{"formula": "AgZnAlF6", "sg": "P-31c", "xc": "r2SCAN meta-GGA", "electron Frohlich coupling": 3.98, "electron polaron binding [meV]": 178, "electron polaron mass [m_e]": 1.4, "mean longitudinal polar phonon [meV]": 42}
{"formula": "orthorhombic V₂O₅", "sg": "Pmmn, no. 59", "case": "titanium-for-vanadium substitution, in the growth that favours it most", "xc": "r2SCAN+rVV10 with HSE06 band edges", "formation energy with Fermi level at valence band top (charge +2) [eV]": -0.89, "formation energy with Fermi level at valence band top (charge 0) [eV]": 2.11, "formation energy with Fermi level at valence band top (charge -1) [eV]": 3.43}
{"formula": "Sc₂MnSe₄", "sg": "C2/m, no. 12", "xc": "HSE06 hybrid DFT", "theoretical band gap [eV]": 1.69}
{"formula": "VPuCsCl₆", "sg": "P312, no. 149", "xc": "r2SCAN+U+rVV10", "distance to the next valence band of its spin [eV]": 0.17, "distance to the valence top of the other spin [eV]": 0.18}
{"formula": "CrCaTlCl₆", "sg": "P-31c, no. 163", "xc": "r2SCAN+U+rVV10", "band centre from the valence band top (filled shells, Cl 3p) [eV]": -2.19}
{"formula": "CrRh₂Si", "sg": "I4/mmm, no. 139", "xc": "r2SCAN meta-GGA", "mean Bader charge (Rh) [e]": -0.69, "mean Bader charge (Cr) [e]": 0.99, "mean Bader charge (Si) [e]": 0.38}
{"formula": "Al₆Ba₄O₁₃", "sg": "P6₃mc, no. 186", "xc": "r2SCAN meta-GGA", "density [g/cm³]": 3.79, "energy above competing phases [meV/atom]": 125, "cohesive energy [eV/atom]": 6.06}
{"formula": "AlK₃P₂", "sg": "P-1, no. 2", "case": "native phosphorus interstitial", "xc": "r2SCAN+rVV10 with HSE06 band edges", "remark": "further charges may be stable", "zero phonon line (electron capture at charge 0) [eV]": 0.61, "relaxation energy (electron capture at charge 0) [eV]": 0.38, "mean phonon energy (electron capture at charge 0) [meV]": 40, "lower bound on the Huang Rhys factor (electron capture at charge 0)": 9.5, "classical barrier to nonradiative capture (electron capture at charge 0) [eV]": 0.04}
{"formula": "MgSiAsP", "sg": "I2₁2₁2₁, no. 24", "case": "oxygen-for-arsenic substitution, in the growth that favours it most", "xc": "r2SCAN with HSE06 band edges", "formation energy with Fermi level in mid gap [eV]": 2.23}
{"formula": "hcp Ir", "xc": "r2SCAN meta-GGA", "volume [Å³ per atom]": 14.3, "lab value": "Ir (Fm-3m): volume 14.15 Å³/atom (diffraction)"}
{"formula": "MgTlF₃", "sg": "Pm-3m, no. 221", "xc": "HSE06 hybrid DFT", "theoretical least direct gap [eV]": 5.37}
{"formula": "GaLa₅Se₈", "sg": "I-4, no. 82", "xc": "r2SCAN+rVV10", "highest phonon frequency [cm-1]": 208, "highest longitudinal phonon frequency at gamma [cm-1]": 208, "mean phonon frequency [cm-1]": 115, "Debye temperature of the mean phonon frequency [K]": 221, "widest phonon gap [cm-1]": 0, "zero point energy [meV/atom]": 21.4}
{"formula": "ordered Ba₀.₇₅Sr₀.₂₅O", "sg": "Pm-3m, no. 221", "xc": "r2SCAN meta-GGA", "depth of the self-trapped hole's level [eV]": 1.08, "hole self-trapping energy [eV]": 0.45}
{"formula": "Zr₂UBa₃O₉", "sg": "P-3m1, no. 164", "xc": "r2SCAN+U", "remark": "has imaginary modes", "most imaginary phonon frequency [cm-1]": -108, "highest phonon frequency [cm-1]": 785, "highest longitudinal phonon frequency at gamma [cm-1]": 766}
{"formula": "SrLi₃P₂", "sg": "C2/m, no. 12", "xc": "r2SCAN meta-GGA", "shear modulus [GPa]": 34, "Young's modulus [GPa]": 82}
{"formula": "Al₄Ga₃Sr", "sg": "P4/mmm, no. 123", "xc": "r2SCAN meta-GGA", "interband ε2 (3 eV)": 22, "interband ε2 (5 eV)": 4.3}
{"formula": "Zr3Mn", "sg": "P4/mmm", "xc": "r2SCAN meta-GGA", "interband ε2 (3 eV)": 14, "interband ε2 (5 eV)": 8.9}
{"formula": "3C-GaP", "case": "cadmium-for-gallium substitution next to a cadmium-for-gallium substitution", "xc": "HSE06 hybrid DFT", "binding energy (positive if they attract) (Cd_Ga(-1) + Cd_Ga(-1) + h⁺ → Cd_Ga–Cd_Ga(-1)) [eV]": 0.21, "binding energy (positive if they attract) (Cd_Ga(-1) + Cd_Ga(-1) → Cd_Ga–Cd_Ga(-2)) [eV]": -0.38}
{"formula": "scheelite-type ZnSrF₄", "xc": "r2SCAN meta-GGA", "density [g/cm³]": 4.41, "energy above competing phases [meV/atom]": 18, "cohesive energy [eV/atom]": 4.51}
{"formula": "alpha-GaAgO₂", "case": "+3% shear strain between [11-20] and [0001]", "xc": "PET-OMAD-S+D3(BJ) (machine-learned potential)", "energy relative to the unstrained cell [meV/atom]": 0.349, "shear stress [GPa]": 0.296}
{"formula": "Bi₃Sc₅", "sg": "Pnma, no. 62", "xc": "r2SCAN meta-GGA", "bulk modulus [GPa]": 69}
{"formula": "Pt₂La₃B₂N₃", "sg": "I4/mmm, no. 139", "xc": "r2SCAN meta-GGA", "absorption of a small sphere in water (400 to 700 nm) [μm²/μm³]": 15, "absorption of a small sphere in water (700 to 1350 nm) [μm²/μm³]": 15}
{"formula": "Mn₂NaK₃Cl₉", "sg": "P-3m1, no. 164", "xc": "r2SCAN meta-GGA", "Curie temperature [K]": 250, "mean field temperature [K]": 486, "Curie Weiss temperature [K]": 486, "magnon bandwidth [meV]": 99}
{"formula": "SnLa₂CaO₆", "sg": "R3, no. 146", "xc": "r2SCAN meta-GGA", "distance to the next valence band [eV]": 0.18}